## NaAlS2 (R-3m)
DFT-PBEsol results
V/N: 18 Å³ per atom

## ZrTaWMo (Pm)
DFT (LDA) results
V/N: 17 Å³ per atom

## ordered ZnP0.5Sb1.5 (Cmc2_1)
PET-OMAD-S (machine-learned potential) results
V/N: 27 Å³ per atom

## Fe2O(CO3)2 (P2_1/c)
r²SCAN+U results
V/N: 18 Å³ per atom

## Al2SbO6 (P4_2/mnm)
DFT-r2SCAN results
V/N: 10 Å³ per atom

## YPd4Au (F-43m)
DFT-r2SCAN results
V/N: 17 Å³ per atom

## Cu4In2Al2S6TeSe (P1), at 1.5 GPa
DFT-PBEsol results
V/N: 20 Å³ per atom

## C8H2O4Br4 (C2/m)
r²SCAN+rVV10 results
V/N: 16 Å³ per atom
experiment: volume = 16.09 Å³/atom (293 K, diffraction)

## Na2AgInI6 (R3)
r²SCAN+rVV10 results
V/N: 36 Å³ per atom

## Li2Mn2GeO5 (Cmc2_1)
r²SCAN+U results
V/N: 12 Å³ per atom

## Fe1.25V3.75SiB2 (I4/mcm), random solid solution
DFT-r2SCAN results
V/N: 11 Å³ per atom

## La3RhIn3Sn2 (P-62m)
DFT-r2SCAN results
V/N: 27 Å³ per atom

## ordered Ni3Si0.5Ge0.5 (P4/mmm)
DFT-r2SCAN results
V/N: 11 Å³ per atom

## Ti4InN2S (P-6m2), +1.2% biaxial strain in the (11-20) plane
DFT-PBEsol results
V/N: 13 Å³ per atom

## Mg2Sn2P3As (C2), +1.5% biaxial strain in the (001) plane
SOGGA results
V/N: 26 Å³ per atom

## Y6IrS12 (R-3)
DFT-PBEsol results
V/N: 22 Å³ per atom

## CaGaBi2 (P4/mmm)
r²SCAN+rVV10 results
V/N: 27 Å³ per atom

## η-AuSn4 (Ccce), -1.5% uniaxial strain along [100]
DFT-HSE06 results
V/N: 25 Å³ per atom
experiment: unstrained AuSn4 (Aea2): volume = 24.84 Å³/atom (diffraction)

## Ag2MgGeSe4 (I-4)
r²SCAN+rVV10 results
V/N: 25 Å³ per atom

## FrCsPtH2 (P4/nmm)
PET-MAD-S 1.6+D3(BJ) (machine-learned potential) results
V/N: 26 Å³ per atom

## Hf3InN (Cmcm)
HSE12 results
V/N: 18 Å³ per atom

## Ag7Cu2Sn3 (P3m1)
PET-OMat-S (machine-learned potential) results
V/N: 19 Å³ per atom

## MgFe2Rh4Al (P4/mmm)
DFT-r2SCAN results
V/N: 14 Å³ per atom

## ZrPd2In (P6_3/mmc)
r²SCAN+rVV10 results
V/N: 18 Å³ per atom

## TaO (Pm-3m)
SevenNet-l3i5 (machine-learned potential) results
V/N: 13 Å³ per atom
experiment: TaO (Fm-3m): volume = 10.81 Å³/atom (diffraction)

## Mo3Pt2NiSi3 (P3m1)
DFT (LDA) results
V/N: 16 Å³ per atom

## Sc3Ni2Ga9 (Immm)
DFT-r2SCAN results
V/N: 16 Å³ per atom

## Rb2AsPS4 (P1)
MACE-MPA-0 (machine-learned potential) results
V/N: 33 Å³ per atom

## RbYbSe2 (R-3m), -0.5% biaxial strain in the (0001) plane
DFT-HSE06 results
remark: doubtful: two programs disagree under PBEsol
V/N: 29 Å³ per atom

## MoFeIrGe (F-43m)
DFT-PBEsol results
remark: not the ground state
V/N: 13 Å³ per atom

## NbWO5 (Amm2)
DFT-PBEsol results
V/N: 13 Å³ per atom

## Nb2Pd (P4/nmm)
TPSS results
V/N: 17 Å³ per atom